DFT results

## C₄₀H₂₄CuN₆O₆ (P-1, No. 2)
r²SCAN+rVV10 results
magnetization: 0.014 T

## CSi₃V₂W₃ (P6₃/mcm, No. 193)
DFT-r2SCAN results
mean atomic volume: 12.7 A^3/atom

## Au₈NbW (P4/m, No. 83)
DFT-r2SCAN results
reflectivity R(λ = 589 nm): 51.01 %
imaginary refractive index (589 nm): 2.880

## Na2AlSi3ON5 (P31)
DFT-r2SCAN results
total magnetic moment per atom: 0.00 Bohr magnetons per atom

## CuMgScTe3 (P21/m)
r²SCAN+rVV10 results
Vzz(Cu): 0.91 ×10²¹ V/m²
Cu quadrupolar asymmetry parameter ηQ: 0.41
Cu quadrupolar coupling magnitude: 4.82 MHz
highest NQR transition frequency for Cu: 2.48 MHz
Vzz(Mg): -0.50 ×10²¹ V/m²
Mg quadrupolar asymmetry parameter ηQ: 0.89

## GaGe₂LaMg (P3m1, No. 156)
DFT-r2SCAN results
perceptual lightness L*: 75
color coordinate a*: 2
b* value: -5
C*: 6

## amorphous Sb36As14Se50
r²SCAN+rVV10 results
remark: a learned potential made the glass; this method failed its lab check; its conductivities tend to be low
thermal conductivity (Allen-Feldman, 300 K): 0.164 W/m·K
thermal diffusivity D at room temperature: 0.124 mm²/s

## In₃NaS₅ (Pbam, No. 55)
DFT-r2SCAN results
effective mass of holes in the c direction: 2.1 m_e
effective hole mass parallel to a: 2.4 m_e
mh* along b: 3.0 m_e

## zinc-blende HgSe (F-43m)
DFT-r2SCAN results
remark: without LO-TO splitting
top zone-centre optical mode: 115 cm^-1
lab value: highest zone-centre phonon = 133 cm⁻¹ (90 K, Raman scattering)

## CoMgMn₃Ni₃ (P4/nmm, No. 129)
DFT-r2SCAN results
maximum local magnetic moment: 3.65 μB
magnetization: 1.65 T
unsigned degree of spin polarisation at EF: 94 %
min(E_non-FM) − EFM: 36 meV per magnetic atom

## CaNiP₂V (I-4m2, No. 119)
DFT-r2SCAN results
mean atomic volume: 16.6 A^3/atom

## C₁₀H₁₄GeN₆O₄ (C2/c, No. 15)
r²SCAN+rVV10 results
electron occupation of the 4s subshell per germanium atom: 0.8
normalized first moment of the occupied Ge 4s projected density of states about the VBM: -10.10 eV
electron occupation of the 4p subshell per germanium atom: 1.2
normalized first moment of the occupied Ge 4p projected density of states about the VBM: -7.39 eV
electron occupation of the 2p subshell per carbon atom: 2.7
normalized first moment of the occupied C 2p projected density of states about the VBM: -4.67 eV